Calculated properties

crystal	symmetry	case	method	remark	result	observed
NaAgCeCl6	P-31c, trigonal	-	r2SCAN+rVV10	-	avg. Bader vol. (Na) 9.2 Å³; avg. Bader vol. (Ag) 18.7 Å³; avg. Bader vol. (Ce) 17.6 Å³; avg. Bader vol. (Cl) 31.9 Å³	-
Li2Pd2Se	Pn-3m	-	r2SCAN	-	crystallographic density Dx 5.66 g/cm³; energy above the convex hull of competing phases 334 meV/atom; atomisation energy per atom 3.30 eV atom⁻¹	-
BiTe2	C2/m, monoclinic	two-dimensional crystal, N = 2 layers	r2SCAN+rVV10	-	cleaving energy 0.44 J m-2	-
Sr2Al7	P-3m1, trigonal	-	r2SCAN	-	bulk modulus K 57 GPa	-
C16H14CdO7	P-1, triclinic	-	r2SCAN+rVV10	-	dNN(H–O) 0.98 Å; dNN(H–C) 1.08 Å; dNN(C–O) 1.25 Å; smallest carbon–carbon separation d_min 1.38 Å; dNN(Cd–O) 2.21 Å	-
CH6Br3MnP	P1, triclinic	-	r2SCAN+rVV10	-	magnetic moment per atom 0.00 μ_B/atom	-
CaCu(SeO3)2	C2/c	at 600 K	r2SCAN	-	lattice contribution to the thermal conductivity 1.9 W/mK; isotopically pure lattice thermal conductivity 1.9 W/mK; lattice thermal conductivity including grain-boundary scattering (100 nm grains) 1.7 W/mK; thermal diffusivity of the lattice 0.69 mm²/s; isochoric heat capacity Cv 2.70 MJ/(m³ K); anharmonic phonon linewidth as a percentage of phonon frequency (weighted by heat capacity) 5.5	-
BeZn5S4Te2	P3m1	-	r2SCAN	-	enthalpy of formation -0.79 eV atom⁻¹	-
amorphous cobalt-iron-boron (55 at.% Co, 31 at.% Fe and 14 at.% B)	-	-	r2SCAN	a learned potential made the glass	harmonic lattice specific heat CV at 100 K 0.231 kJ/(kg K); harmonic lattice specific heat CV at 150 K 0.324 kJ/(kg K); harmonic lattice specific heat CV at 200 K 0.377 kJ/(kg K); harmonic lattice specific heat CV at 250 K 0.409 kJ/(kg K); harmonic lattice specific heat CV at 300 K 0.430 kJ/(kg K); harmonic lattice specific heat CV at 400 K 0.453 kJ/(kg K)	-
ZnAl2Se4 (zinc aluminum selenide)	P-3m1, trigonal	-	r2SCAN	-	average volume per atom 22.3 Å³ per atom	ZnAl2Se4 (I-4): volume 23.58 Å³/atom (diffraction)
La2Fe9Al	Cmmm, orthorhombic	-	r2SCAN	-	m(La) -0.33 Bohr magnetons; m(Al) -0.16 Bohr magnetons	-
Ti3GaO	Cmcm, orthorhombic	spin-orbit: if heavy	r2SCAN	-	Allen–Dynes logarithmic average frequency 22.9 meV; intrinsic London penetration depth from r²SCAN, with any correction for spin-orbit coupling 75 nm; ξ_clean (r²SCAN, incl. spin-orbit coupling correction, if any) 97 nm; spread of the SC gap Δ(k) over the FS (r2SCAN, incl. any SOC correction) 63 %; λep⟨(ħω)²⟩ in r²SCAN, including any correction for spin–orbit coupling 461 meV²	-
CsGdTe4	P4/nbm, tetragonal	neutral Vac_Gd, vs. pure elements, 24 atoms/cell	SevenNet-0 (machine-learned potential)	-	E_form 3.96 eV	-
K2C6O4Br2·2H2O	P21/c, monoclinic	-	r2SCAN+rVV10 shifted to the HSE06 gap	-	calculated absorption onset energy minus bandgap 0.02 eV; direct absorption onset at α = 10 μm⁻¹ 3.02 eV; direct optical absorption coefficient α at λ = 589 nm 0.00 per μm; theoretical maximum power conversion efficiency of a 0.5 μm thick solar cell from direct absorption 13.7 %	-
LiMg6Ni	I4/mmm	-	r2SCAN	-	calculated E_gap 0.00 eV	-
sarcopside-type cobaltous phosphate	-	-	r2SCAN+U	-	u_rms(O) along a at 298 K 0.090 Å; RMS atomic displacement (O, b axis, 298 K) 0.080 Å; rms vibrational amplitude of oxygen in the c direction at 298 K 0.087 Å	-
monoclinic hafnium(IV) oxide	-	Nb_Hf–S_O complex	HSE06	a level of Nb_Hf–S_O may be missing	transition level ε(3+/5+) measured from the VBM 1.29 eV; transition level ε(3+/5+) measured down from the CBM 4.40 eV; transition level ε(+/3+) measured from the VBM 1.76 eV; transition level ε(+/3+) measured down from the CBM 3.93 eV; transition level ε(0/+) measured from the VBM 3.64 eV; transition level ε(0/+) measured down from the CBM 2.04 eV	-
Cs2MgPb	Cmcm, orthorhombic	-	MACE-MPA-0 (machine-learned potential)	-	bulk modulus K 12 GPa	-
monoclinic distrontium silicate	-	C_O, 4e site at (0.35, 0.23, 0.82), most favorable growth conditions for the defect	r2SCAN with HSE06 band edges	further charges may be stable	ΔEf(q = -2) with the Fermi energy at the VBM 11.71 eV	-
C18H10F2N2	P21/c, monoclinic	-	r2SCAN+D3(BJ)	doubtful	conduction-band effective mass 2.73 m_0	-
InSi23	Pm-3n, cubic	at a temperature of 300 K	r2SCAN	-	median mean free path of heat-carrying phonons 89 nm; median vg of heat-carrying phonons 3.4 km s⁻¹; median lifetime of heat-carrying phonons 27 ps	-
SrAg6Ga2	P4/mmm, tetragonal	-	r2SCAN	-	real part of the dielectric function at 633 nm -16; imaginary dielectric function ε2(633 nm) 11	-
RbP4N7	Pnma	-	r2SCAN	-	hole effective mass along [010] 0.87 m_0; m*h,∥c 3.4 m_0	-
ScMg14Zn	P4/mmm, tetragonal	-	r2SCAN	-	small-sphere absorption in water over the 400–700 nm range 8.2 μm²/μm³; small-sphere absorption in water over the 700–1350 nm range 1.7 μm²/μm³	-